Calculated properties

r2SCAN predicts that orthorhombic Y₂NiPdGa₄ in Amm2 has a ħω_p (intraband, unscreened) of 3.98 eV, a smallest principal Drude plasma energy ħω_p of 3.32 eV, a position of the lowest plasmon resonance of 14.09 eV, a plasmonic FOM (−Re ε/Im ε) at 633 nm of 0.09, a solar absorptance of an opaque sample of 44 % and a visible light transmittance of a 10 nm film of 25 %. PBEsol predicts that monoclinic SrMgPO₄F in C2/c (in the unit cell of CaMgPO₄F) has a wavenumber of the lowest-lying optical phonon at the Brillouin zone centre (negative if imaginary) of 35.34 cm^-1, an average high-frequency dielectric constant of 2.820 and a zero-frequency electronic refractive index (directional average) of 1.679. PBEsol gives rhombohedral RbAlIn₂Cl₆ in R3 an effective mass of electrons of 1.45 m₀. HSE06 predicts that KSrSb in P4/nmm has a theoretical smallest direct gap of 1.846 eV and a median optical transition energy of 3.873 eV. BEEF-vdW predicts that tetragonal V₄CrTe₄ in I4/m (remark: doubtful: it includes the strain energy of another functional's geometry) has a ΔH_f of -0.3 eV/atom. r2SCAN + spin-orbit coupling predicts that positive charge carriers (holes) in monoclinic RbSb₂ in C2/m (remark: The undoped crystal's own electrons and holes change the coefficient by 10 μV/K or more up to 10¹⁸ per cm³ at 600 K and up to 10¹⁹ at 900 K, and the second set's often at heavier doping and lower temperature too. Those values, of which some even have their sign reversed, hang on the gap, and on giving electrons and holes the same relaxation time. r2SCAN usually makes a gap too narrow. HSE06 gives these bands a gap of 0.83 eV) has a Seebeck coefficient at 900 K and a carrier concentration of 1e+18 cm⁻³ of -31 μV K⁻¹, a Seebeck coefficient at 900 K and a carrier concentration of 1e+19 cm⁻³ of 319 μV K⁻¹, a Seebeck coefficient at 900 K and a carrier concentration of 1e+20 cm⁻³ of 214 μV K⁻¹ and a Seebeck coefficient at 900 K and a carrier concentration of 1e+21 cm⁻³ of 66 μV K⁻¹. r2SCAN+rVV10 gives monoclinic Pd₃SnO₅ in C2/c a crystal density of 7.69 g/cm^3, a ΔE vs. competing phases of 211 meV atom⁻¹ and an E_coh of 4.30 eV/atom. an estimate of Ce³⁺'s light (PBEsol ΔSCF and a learned potential's force constants) gives trigonal YOF an estimated Ce³⁺ Stokes shift of 0.12 eV and an estimated PL linewidth of each Ce(III) doublet component at T = 300 K of 147 meV. r2SCAN with HSE06 band edges gives a Sb/SiGe(001) stack an n-type Schottky barrier height of 0.54 eV and a p-type Schottky barrier height of 0.50 eV. r2SCAN0 predicts that β-InSe has a theoretical largest energy gap near the Fermi level of 2.145 eV and a theoretical E_LUMO − E_HOMO of 2.145 eV. Measurements on it find a band gap of 1.34 eV (12 K, photoluminescence). r2SCAN predicts that monoclinic Na₂ZnB₆O₁₁ in C2/c has a Fröhlich polaron constant α of conduction electrons of 3.78, an electron polaron binding energy of 200 meV, an effective mass of the electron polaron of 1.5 m₀, a hole Fröhlich coupling constant of 18.0 and an average longitudinal optical (LO) phonon energy of 50 meV. r2SCAN predicts that rhombohedral Hf₃NbC₄ in R-3m has a L* (CIELAB colour) of 70, a CIE a* of 0.00, a colour coordinate b* of 1 and a C*_ab of 1. r2SCAN+rVV10 gives Cs2LaPuSe4 in P2/m an electron DOS effective mass of 6.2 m₀, an effective density of states in the conduction band at 300 K of 3.8e+20 cm^-3, a CB1–CB2 separation within the CBM spin channel of 0.13 eV, an exchange splitting between the conduction band minima of the two spin channels of 0.71 eV, a hole effective mass of 1.8 m₀ and a m_dh* of 1.7 m₀. WC predicts that rhombohedral Bi₂LaInO₆ in R3 (remark: doubtful) has a harmonic average of the effective mass of holes over crystal directions of 4.148 m₀. r2SCAN gives tetragonal Tb₂Mn₃Si₅ in P4/mnc a DOS at the Fermi level of 0.39 per eV per atom. r2SCAN+U+rVV10 gives rhombohedral CsCeCo₂Br₈ in R-3 a theoretical energy band gap of 1.2 eV. r2SCAN with HSE06 band edges gives Ga vacancy in Y3Ga5O12 in Ia-3d (site 24d at 0.38 0 0.25) a (−2/−3) CTL above the VBM of 2.70 eV and a (−2/−3) CTL below the CBM of 2.65 eV. r2SCAN gives Pd₃W on top of a-ZrO₂ (remark: a learned potential made the glass; this method failed a lab check: effective work function on HfO₂) a Φ_m,eff of 4.557 eV. r2SCAN+rVV10 predicts that ZrCoBi(110) covered by BP(110) has a work per unit area to separate the interface into two free surfaces of 2.46 J m-2, a minimum atom–atom distance between film and substrate of 2.17 Å and an interface dipole Δ of 1.72 eV. vdW-DF3-opt2 gives Al2S3 in R3m an interlayer sliding barrier of 2.04 meV/Å² and an interlayer slip barrier (harder-to-shear interface if there are two) of 2.04 meV/Å². r2SCAN gives trigonal ScTa₂C₃ in P-3m1 a crystal density of 10.67 g/cm^3, a ΔE vs. competing phases of 21 meV atom⁻¹, an E_coh of 7.91 eV/atom and a density of states at the Fermi level of 0.24 per eV per atom. r2SCAN gives orthorhombic LaCuGe₂ in Cmcm a V/N of 20 Å³ per atom. PBEsol+DMFT at 600 K with a fixed double counting gives orthorhombic VMnC in Pna2₁ (double counting: fixed, bands: pbesol, kelvin: 600) a magnetic-ion contribution to the states at the poorer edge of the DMFT gap (0 if there is no gap or a wide band sets it) of 0.00 %. r2SCAN predicts that trigonal K₃ScNb₂O₈ in P-3m1 (in the unit cell of K₃LuNb₂O₈) has a wavenumber of the lowest-lying optical phonon at the Brillouin zone centre (negative if imaginary) of 16.90 cm^-1, an average high-frequency dielectric constant of 3.165, a zero-frequency electronic refractive index (directional average) of 1.779 and a birefringence n_∥ − n_⊥ relative to the optic axis of 0.004. HSE06 gives rhombohedral Sr₂CuPtO₆ in R-3 a size of the largest magnetic moment inside any copper atomic sphere of 0.96 μ_B, a size of the largest magnetic moment inside any platinum atomic sphere of 0.45 μ_B and a size of the largest magnetic moment inside any oxygen atomic sphere of 0.24 μ_B. SevenNet-l3i5 (machine-learned potential) predicts that PdPtH6 in R-3 (-0.8% biaxial strain in the (10-10) plane) has a wavenumber of the lowest-lying optical phonon at the Brillouin zone centre (negative if imaginary) of -430.3 cm^-1. r2SCAN+rVV10 with HSE06 band edges gives SrHfO₃(010) with a CuCrO₂(1-102) overlayer a VBO (CuCrO₂ relative to SrHfO₃) of 2.25 eV and a CBO (CuCrO₂ relative to SrHfO₃) of -0.23 eV. r2SCAN+rVV10 predicts that tetragonal Ba₄PdP₂ in I-42d has a V/N of 33 Å³ per atom. r2SCAN predicts that monoclinic Fe₃NiAl₄ in P2/m has a DOS at the Fermi level of 0.39 per eV per atom. r2SCAN + spin-orbit coupling gives monoclinic ScSe₂ in C2/m (remark: The undoped crystal's own electrons and holes change the coefficient by 10 μV/K or more up to 10¹⁹ per cm³ at 600 K and up to 10¹⁹ at 900 K, and the second set's often at heavier doping and lower temperature too. Those values hang on the gap, and on giving electrons and holes the same relaxation time. r2SCAN usually makes a gap too narrow. HSE06 gives these bands a gap of 0.87 eV) an intrinsic Seebeck coefficient at 300 K of 50 μV K⁻¹, an intrinsic Seebeck coefficient at 600 K of 20 μV K⁻¹ and an intrinsic Seebeck coefficient at 900 K of -2 μV K⁻¹. HSE06 predicts that tetragonal LiAuIn₂Te₄ in I-42m has a theoretical energy band gap of 1.0 eV. r2SCAN gives the (100) surface of PrRhGe3 in I4mm a surface energy γ of 1.0 J m-2.